Compound; Symmetry; Case; Functional; Remark; Result; expt.
orthorhombic VCuMgO₄; Cmcm; substitutional phosphorus impurity at the oxygen site (P_O) (4-fold site), site fraction 1/16; WC; doubtful: the moment doesn't fit the electron count, so bands are partly filled on this k-mesh; "net spin moment of the cell 0.509 μB; largest spin moment on one atom 0.118 μB"; -
monoclinic Zr₂₀Si₁₃; P2/m; -; r2SCAN meta-GGA; -; volume 19.1 Å³ per atom; -
orthorhombic Al₃Zn₂Hf₃; Cmcm; -; r2SCAN meta-GGA; -; "unscreened plasma energy of free electrons 2.89 eV; least unscreened plasma energy over polarisations 2.71 eV; lowest plasmon 15.98 eV; sunlight absorbed by an opaque piece 45 %; daylight through a 10 nm film 26 %; width of hyperbolic range 0.00 eV"; -
hexagonal Al₂Ag₃La; P6/mmm; -; GAM; -; volume 21.0 Å³ per atom; volume = 20.21 Å³/atom (diffraction)
GeSbCl; P2/m; 121Sb Mössbauer spectrum; r²SCAN+rVV10; -; "isomer shift against InSb (Sb) -2.77 mm/s; quadrupole coupling (Sb) 7.82 mm/s; field gradient Vzz (Sb) -17.8 ×10²¹ V/m²; field gradient's asymmetry (Sb) 0.00"; -
TiMo3; Immm; -; r2SCAN meta-GGA; -; states at the Fermi level 0.63 per eV per atom; -
orthorhombic K₂SbF₅ (potassium pentafluoroantimonate); Cmcm; (001) facet, terminated by 2 F, with K₂SbF beneath; r2SCAN meta-GGA; -; "filled surface states above valence top 0.32 eV; tensile surface stress averaged over directions 0.1 N/m"; -
Ag4Au4Sn; I4/mmm; -; r2SCAN meta-GGA; -; states at the Fermi level 0.27 per eV per atom; -
tetragonal Ge₅Te₄Se; I4/mmm; -; r²SCAN+rVV10; -; "bulk over shear modulus 1.19; longitudinal sound speed 4.28 km/s; transverse sound speed 2.69 km/s; mean sound speed 2.96 km/s; Debye temperature 300 K; minimum lattice thermal conductivity 0.62 W/(m K)"; -
monoclinic Sn₅In₃Pt₄Rh₂; Pm; -; GGA-PBEsol; -; formation energy -0.46 eV per atom; -
triclinic ReTe₂Cl₁₂; P-1; uniaxially strained by -2.4% along [001]; rev-vdW-DF2; -; volume 26.4 Å³ per atom; unstrained ReTe2Cl12 (R-3): volume = 28.20 Å³/atom (diffraction)
rhombohedral Mn₃Mg₅O₈; R-3m; -; r²SCAN+U; -; calculated least direct gap 3.02 eV; -
orthorhombic MoTa₇; Cmmm; -; r2SCAN meta-GGA; without LO-TO splitting; highest zone-center phonon frequency 199 cm⁻¹; -
tetragonal Pt₂RhTi₃; P4/mmm; -; r2SCAN meta-GGA; doubtful; Drude plasma energy (along c) 5.905 eV; -
trigonal Mo₂W₄Ta₃; P-3m1; -; r2SCAN meta-GGA; metallic, and in good metals electrons carry most of the heat; "bulk over shear modulus 2.54; longitudinal sound speed 4.99 km/s; transverse sound speed 2.54 km/s; mean sound speed 2.84 km/s; Debye temperature 333 K; minimum lattice thermal conductivity 0.87 W/(m K)"; -
orthorhombic IrRhLa₂Ge₄; Amm2; -; r2SCAN meta-GGA; -; calculated band gap 0.00 eV; -
rhombohedral CaTiS₃O₁₂; R3c; electrons; HSE06 + spin-orbit coupling; The electrons are so heavy that they may hop rather than move in bands, which the calculation assumes; "highest power factor over relaxation time (300 K) 7.4 ×10¹⁰ W/(m K² s); highest power factor over relaxation time (600 K) 5.9 ×10¹⁰ W/(m K² s); highest power factor over relaxation time (900 K) 5.0 ×10¹⁰ W/(m K² s)"; -
triclinic Ti₄O₇ (tetratitanium heptaoxide); P1; -; r²SCAN+U; -; "energy above hull 4 meV/atom; density 4.26 g/cm³"; Ti4O7 (triclinic, P-1): density = 4.32 g/cm³ (X-ray density)
CoAlSb; F-43m; -; GGA-PBEsol; -; formation energy -0.33 eV per atom; -
hexagonal BeLaGe; P6₃/mmc; -; r2SCAN meta-GGA; -; volume 21.0 Å³ per atom; -
Ca5Cu6O12; P2/c; -; r2SCAN meta-GGA; has imaginary modes; most imaginary phonon frequency -335 cm-1; -
orthorhombic OsPSb; Pmn2₁; fixed OsAsSb cell; r2SCAN meta-GGA; -; calculated band gap 0.53 eV; -
hexagonal Ni₁₂Ho₂As₇; P-6; -; r2SCAN meta-GGA; -; "nearest neighbours (Ni–As) 2.25 Å; nearest neighbours (Ho–As) 2.94 Å"; -
orthorhombic SnHfSi₂O₈; Cmmm; -; HSE06 hybrid DFT; -; "calculated widest gap near the Fermi level 4.793 eV; calculated gap between filled and empty levels 4.793 eV"; -
α-beryllium dibromide; -; electrons; HSE06 + spin-orbit coupling; -; "highest power factor over relaxation time (300 K) 9.0 ×10¹⁰ W/(m K² s); highest power factor over relaxation time (600 K) 30 ×10¹⁰ W/(m K² s); highest power factor over relaxation time (900 K) 53 ×10¹⁰ W/(m K² s)"; -
amorphous Si₀.₆₆Al₀.₃₄O₀.₄₈₃N₀.₈₉₈; -; -; r²SCAN+rVV10; a learned potential made the glass; "harmonic heat capacity (100 K) 0.186 J/(g K); harmonic heat capacity (150 K) 0.345 J/(g K); harmonic heat capacity (200 K) 0.490 J/(g K); harmonic heat capacity (250 K) 0.615 J/(g K); harmonic heat capacity (300 K) 0.720 J/(g K); harmonic heat capacity (400 K) 0.874 J/(g K)"; -
triclinic VZn₂BiO₆; P-1; -; r2SCAN meta-GGA; -; "elastic constant (C44) 25.0 GPa; elastic constant (C55) 30.9 GPa; elastic constant (C66) 37.3 GPa; elastic constant (C14) 1.6 GPa; elastic constant (C15) 9.5 GPa; elastic constant (C16) -6.1 GPa"; -
monoclinic NiFe₂P₂O₈; P2₁/c; -; HSE06 hybrid DFT; -; "sizes of the largest moments within atomic spheres (Fe) 3.45 μB; sizes of the largest moments within atomic spheres (Ni) 1.73 μB"; -
ZnGa5; P4/mmm; -; r2SCAN meta-GGA; -; "unscreened plasma energy of free electrons 11.12 eV; least unscreened plasma energy over polarisations 10.37 eV; lowest plasmon 13.65 eV; plasmonic quality −ε1/ε2 at 633 nm 3.4; sunlight absorbed by an opaque piece 7 %; daylight through a 10 nm film 8 %"; -
Ge2In2S5; P-3m1; -; DFT-LDA; -; lowest optical phonon at the zone centre (negative if imaginary) 41.94 cm⁻¹; -
Rb2S; Pnma; -; r²SCAN+rVV10; -; "energy above hull 0.0 meV/atom; cohesive energy 2.81 eV/atom; density 3.30 g/cm³"; Rb2S (Fm-3m): cohesive energy = 2.75 eV per atom (heats of formation), density = 2.91 g/cm³ (293 K)
hexagonal CrTa₂B₆; P6/mmm; -; r2SCAN meta-GGA; -; "states at Fermi level with spin-orbit coupling 0.20 per eV per atom; cohesive energy with spin-orbit coupling 6.78 eV/atom"; -